DFT-r2SCAN gives O6RbU2 (space group Pmc21) a K0 of 58 GPa.
DFT-r2SCAN gives Ba2H3N3Sr (space group I4mm) a cell volume per atom of 16.4 Å³ per atom.
DFT-r2SCAN predicts that the F_{O} defect in rutile O2V (space group P42/mnm) (12.5% F) has a DOS near EF (about ±0.4 eV) of 0.357 states/eV per atom, a DOS spin polarization near EF of 99.91 %, a total magnetization of the cell of 5 μ_B and a maximum spin magnetic moment on a single atom of 1.150 μ_B.
MS2 predicts that Pt2Si4TiZr (space group Pm) (-1.5% biaxial strain in the (010) plane) has a calculated VBM–CBM gap of 0.00 eV.
DFT-r2SCAN gives Cs3O4P (space group Pnma) (no spin) a crystal density of 4.63 g/cm³ and a cohesive energy of 4.45 eV atom⁻¹.
DFT-PBE gives anatase O2Ti (space group I41/amd) a calculated min. direct gap of 2.401 eV. Experiment gives it a smallest direct gap of 3.5 eV (anatase).
the Bethe-Salpeter equation (on r²SCAN's bands) predicts that Ge2O6Zr (space group R3) has a Bethe-Salpeter binding energy Eb of the first singlet exciton of 0.964 eV, an energy offset ΔE of the lowest optically bright exciton from the lowest singlet state of 0.000 meV, a first bright exciton's total oscillator strength of 0.35 per nm³ and an energy of the lowest singlet exciton relative to the lowest triplet of 152.7 meV.
DFT-r2SCAN gives BeBr3Cs (space group R3m) a crystal density of 3.58 g/cm³, a decomposition energy (negative if stable) of 26 meV/atom and a cohesive energy of 3.24 eV atom⁻¹.
vdW-DF-cx predicts that K2ThI6 (space group P-31m) has a crystal density of 4.07 g/cm³ and a decomposition energy (negative if stable) of 36 meV/atom.
DFT-HSE06 predicts that a neutral Si vacancy (site 7 of 7) in SnSi7C8 (space group Pm) (32-atom cell) has a calculated E_LUMO − E_HOMO of 0.838 eV.
DFT-r2SCAN gives hcp Re (space group P63/mmc) (-2.4% biaxial strain in the (0001) plane) (remark: without LO-TO splitting) a highest Γ-point phonon frequency of 130 cm^-1.
DFT-PBEsol gives body-centered cubic Ta a K0 of 209 GPa. Experimentally, Ta (Im-3m) has a bulk modulus of 200 GPa.
DFT-PBEsol gives CsCl-type AlRu an electron-phonon resistivity at 300 K of 6.7 μΩ cm. Measurements on it find a resistivity of 14.3 μΩ cm (polycrystal, 300 K, van der Pauw).
CHGNet 0.3.0 (machine-learned potential) gives a (10-10)-oriented BaMoS3 surface (space group P63/mmc) (11.5 Å film) a surface formation energy of 0.08 J/m².
DFT-r2SCAN gives Mg2Ni3Si (space group R-3m) a phonon-limited resistivity at 300 K along the most conductive direction (r2SCAN) of 6.93 μΩ cm, a ratio of the largest to the smallest principal resistivity calculated with r2SCAN of 3.49, a phonon-limited resistivity at 77 K from the Ziman formula (r2SCAN) of 1.40 μΩ cm, a temperature coefficient of the phonon-limited resistivity at 300 K of 0.39 % per K, a Drude relaxation time at 300 K (r2SCAN) of 25.8 fs and a plasma energy ħω_p (r2SCAN) of 3.79 eV.
DFT-PBE gives MnOsRu (space group Amm2) a maximum magnetic moment on an individual atom of 1.19 μ_B, a magnetic polarization J of 0.00 T, a magnitude of the spin polarisation P at the Fermi energy of 0.0 % and an E(lowest non-FM order) − E(FM) of -7 meV per magnetic atom.